First-principles data

formula  symmetry  system  theory  remark  volume [Å³/atom]  expt.
rock-salt GaTe  Fm-3m, cubic  -  r2SCAN  -  25.2  GaTe (C2/m): volume 29.94 Å³/atom (diffraction)
SrAuZnSi2  I-4m2, tetragonal  -  r2SCAN  -  19.3  -
SrLa2PbO6  R-3, rhombohedral  -  PBEsol  -  16.5  -
LaAl3  Pm-3m, cubic  -  r2SCAN  -  21.9  -
Rb2KTcO4  I-4, tetragonal  at 7.5 GPa  PBEsol  -  16.6  -
ScMnRhPt  F-43m  -  rMS-RPBEl  -  15.9  -
Li2O  Pnma, orthorhombic  -3% (100) biaxial strain  SevenNet-l3i5+D3(BJ) (machine-learned potential)  -  6.8  unstrained Li2O (Fm-3m): volume 8.22 Å³/atom (diffraction)
ordered Mg0.5Zn0.5La2Ag  R-3m, rhombohedral  +0.5% uniaxial deformation along [0001]  r²SCAN+D3(BJ)-ATM  -  27.9  -
Hf2NbIrO8  Cmm2  -  PET-OMAD-S (machine-learned potential)  -  11.8  -
CoPdCu2N  P4/mmm  -  r2SCAN  doubtful: the run may have ended in a false, metastable or unconverged electronic or spin state  11.3  -
Y5Cu4Al  P4/mmm, tetragonal  -  r2SCAN  -  21.3  -
ordered BaZr0.75Ti0.25O3  P4/mmm, tetragonal  at 2 GPa  PET-MAD-S 1.6 (machine-learned potential)  -  14.2  -
LiNbO3-type ZnTiO3  R3c, rhombohedral  -1.6% uniaxial deformation along [1-100]  PET-MAD-S 1.6 (machine-learned potential)  -  10.2  -
Mg3HfO5  Pmn21  -  r2SCAN  -  10.5  -
Ba3ZrNb2O9  P-3m1, trigonal  -  r2SCAN  -  14.1  -
LiMg8Mn2ScV3O15  Cm, monoclinic  -  r²SCAN+U  -  9.8  -
zinc-blende GaAs  F-43m  -  r²SCAN+D3(BJ)  -  22.6  volume 22.59 Å³/atom (diffraction)
Pd5Au2Ga  I4/mmm, tetragonal  -  r2SCAN  -  15.4  -
Sc4AsSe3  I4/mmm, tetragonal  -  HSE06  -  20.2  -
Pd12AlBi3  P4/mmm, tetragonal  -  r2SCAN  -  16.5  -
Ca4NiCo3Si8O24  P1, triclinic  -  r²SCAN+U  -  11.1  -
LiBaAl3N4  I4_1/a, tetragonal  -  r²SCAN+rVV10  -  12.0  -
ScFeC  Cmmm, orthorhombic  -  r2SCAN  -  12.8  -
ordered Zr2.5Ti0.5Pd5  I4mm, tetragonal  -  r2SCAN  -  17.2  -